Experimental results

## LaHO (P4/nmm, 24 atoms per cell, synchrotron X-ray powder diffraction)
Experimental results
cell volume V: 373.5 Å³

## Zn (hcp, P63/mmc, 2 atoms per cell)
Experimental results
cell volume V: 30.33 Å³

## NbS (NiAs type, P63/mmc, Z = 2)
Experimental results
cell volume V: 61.36 Å³

## Ba2Mn2Bi2O (P63/mmc, Z = 2, diffraction)
Experimental results
cell volume V: 401.5 Å³

## CsPbCO3F (P-6m2, 7 atoms per cell)
Experimental results
cell volume V: 128.4 Å³

## TmCd2 (P-3m1, 3 atoms per cell, diffraction)
Experimental results
cell volume V: 70.39 Å³

## KNb3O8 (Cmcm, Z = 4, diffraction)
Experimental results
cell volume V: 715.7 Å³

## Na3AsSO15 (P212121, Z = 4, 213 K, diffraction)
Experimental results
cell volume V: 1645 Å³

## FeSe (NiAs type, P63/mmc, 4 atoms per cell)
Experimental results
cell volume V: 68.5 Å³

## Cr3GeN (P-421m, Z = 2, diffraction)
Experimental results
cell volume V: 115.9 Å³

## Lu2Ti2O7 (Fd-3m, 88 atoms per cell, X-ray diffraction)
Experimental results
cell volume V: 1008 Å³

## FeCo (B2, Pm-3m, Z = 1, 298 K)
Experimental results
cell volume V: 23.16 Å³

## PH3O4 (P212121, Z = 8, 295 K, diffraction)
Experimental results
cell volume V: 569.5 Å³

## YbCuAl (hexagonal ZrNiAl type, P-62m, Z = 3, 300 K, powder XRD)
Experimental results
cell volume V: 166.8 Å³

## Na2CdGe2Se6 (Cc, 44 atoms per cell, 296 K, diffraction)
Experimental results
cell volume V: 1193 Å³

## UAs2 (P4/nmm, Z = 2, X-ray diffraction)
Experimental results
cell volume V: 127.3 Å³